First-principles data

DFT (r2SCAN) run on rhombohedral B6Ba6O18SrZr (R-3) finished: m*_DOS (electrons) = 8.5 mₑ, effective DOS Nc (T = 300 K) = 6.2e+20 cm⁻³, energy offset of the second conduction band from the first = 0.00 eV, valence-band hole effective mass = 7.6 mₑ, m*_DOS,h = 15 mₑ, effective density of states for holes at T = 300 K = 1.4e+21 cm⁻³
DFT (r2SCAN) run on trigonal CuRhTe2 (P-3m1), (01-12) face finished: specific surface energy = 0.49 J/m²
r2SCAN+U+rVV10 run on hexagonal Br3MnRb (P63cm) finished: volume = 30.7 Å^3/atom; vs experiment: Br3MnRb (P63/mmc): volume = 31.43 Å³/atom (diffraction)
r2SCAN shifted to the HSE06 gap run on monoclinic B2Ca3N4 (C2/m) finished: long-wavelength index of refraction = 2.01, optical permittivity ε_opt = 4.04, refractive index n (λ = 589 nm) = 2.07, birefringence in the long-wavelength limit = 0.336, 589 nm birefringence = 0.378, Abbe no. = 24
hybrid DFT (HSE06) run on triclinic C10H7Br5O (P-1) finished: theoretical direct band gap = 4.27 eV, theoretical SOC-corrected band gap = 4.17 eV
r2SCAN+rVV10 run on La2FeCo (R3m) finished: average Bader volume of La = 32.9 Å3, average Bader volume of Fe = 18.4 Å3, average Bader volume of Co = 19.5 Å3
hybrid DFT (HSE06) run on Cu2Ga2TeSe3 (C2), (11-1) surface, ending in CuGaTeSe over GaSe2, from the bulk band edges finished: CBM depth below vacuum = 4.26 eV
r2SCAN+U run on monoclinic O12V5 (C2) finished: shortest V–O bond length = 1.58 Å